We ran r2SCAN+rVV10 on W3Se2S4 (space group P-6m2) (remark: without LO-TO splitting) and found that its highest optical phonon frequency at Γ is 434 1/cm.

We ran DFT-HSE06 on B1 lead monosulfide (remark: without LO-TO splitting) and found that its highest optical phonon frequency at Γ is 38 1/cm. When PbS (Fm-3m) is measured, the highest zone-centre phonon is 65 cm⁻¹ (at 300 K).

When sodium tellurate(IV) (space group P21/c) is calculated with DFT-r2SCAN (remark: without LO-TO splitting), the highest optical phonon frequency at Γ is 732 1/cm.

When Al2Pt2LaSc (space group P-3m1) (under 12 GPa) is calculated with HISS (remark: without LO-TO splitting), the highest optical phonon frequency at Γ is 372 1/cm.